PET-MAD-S 1.6 (machine-learned potential) gives SrZnSn2 in P21/m, monoclinic an E_form of -0.5 eV/atom.

hybrid DFT (HSE06) predicts that HfFeIr2Co2AlGa in P-4m2, tetragonal (1:1 superlattice) has a calculated bandgap energy of 0.0 eV.

DFT (r2SCAN) gives Y9Mg4Ru in P63/mmc a density of states at the Fermi energy of 0.85 per eV per atom.

r²SCAN+U gives Cs3Mn3V4O16 in P-1, triclinic an occupation n_5p per Cs atom of 6.0, an occupied Cs 5p band center relative to the valence band maximum of -7.06 eV, an occupation n_3d per Mn atom of 4.9, an occupied Mn 3d band center relative to the valence band maximum of -3.81 eV, an occupation n_3d per V atom of 2.9 and an occupied V 3d band center relative to the valence band maximum of -4.08 eV.

r²SCAN+U gives Ca2ScPuO6 in P21/c, monoclinic an average Bader charge of Ca of 1.59 e, an average Bader charge of Sc of 2.10 e, an average Bader charge of Pu of 2.56 e and an average Bader charge of O of -1.31 e.

r²SCAN + spin-orbit coupling gives electrons as charge carriers in Ga3AsS3 in Cm, monoclinic a 600 K Seebeck coefficient when doped to 1e+18 carriers per cubic centimeter of -419 μV/K, a 600 K Seebeck coefficient when doped to 1e+19 carriers per cubic centimeter of -238 μV/K and a 600 K Seebeck coefficient when doped to 1e+20 carriers per cubic centimeter of -116 μV/K.

r²SCAN+U+rVV10 gives Bi2Fe2O5 in I4/mmm a V/N of 14 A^3/atom.

DFT (r2SCAN) predicts that Fe4RhPd4 in I4/mmm has a crystallographic density Dx of 10 g/cm³.

optB88-vdW predicts that a thin film exposing the (100) face of RhPt5 (roughly 10 Å in thickness, outermost Pt sites occupied by Pd) has a density of states N(E) averaged over approximately EF ± 0.2 eV of 1.858 states/eV per atom.

r²SCAN+rVV10 gives CmSI in R-3m, rhombohedral an E_form of -2.0 eV/atom.

DFT (r2SCAN) gives GdBi2O4I in P4/mmm a net magnetization of 0.0 μB per atom.

When GaF3 (R-3c) is measured, the bulk modulus is 28 GPa (powder, angle-dispersive X-ray diffraction up to 10 GPa). DFT (r2SCAN) predicts that GaF3 in R-3m, rhombohedral (remark: doubtful: two programs disagree under PBEsol) has a bulk elastic modulus of 129 GPa.

r²SCAN+rVV10 predicts that Ag2HfTe3 in P21/m, monoclinic has a modulus of elasticity in shear of 14.5 GPa, a Young's modulus of 36.3 GPa, a Poisson's ratio ν of 0.25, a crystallographic density Dx of 7.57 g/cm³, a bulk modulus B of 21.1 GPa and a universal anisotropy index A^U of 2.1.

r²SCAN+rVV10 predicts that melt-quenched amorphous Mg–Si–O–N (22.2 at.% Mg, 22.2 at.% Si, 33.3 at.% O and 22.2 at.% N) (remark: a learned potential made the glass) has a mass density ρm of 2.89 g/cm³.

DFT (r2SCAN) predicts that Sr2YCu4O8 in Cmmm, orthorhombic has a shortest Cu–O distance of 1.81 Å, a shortest Y–O distance of 2.37 Å and a shortest Sr–O distance of 2.69 Å.

r²SCAN+rVV10 gives AgGaTeSe in Cc, monoclinic an EFG Vzz (Ag) of 3.83 ×10²¹ V/m², an EFG asymmetry parameter η at the Ag site of 0.18, an EFG Vzz (Ga) of -0.179 ×10²¹ V/m², an EFG asymmetry parameter η at the Ga site of 0.47, a Ga quadrupolar coupling magnitude of 0.739 MHz and a highest pure quadrupole resonance frequency of gallium of 0.382 MHz.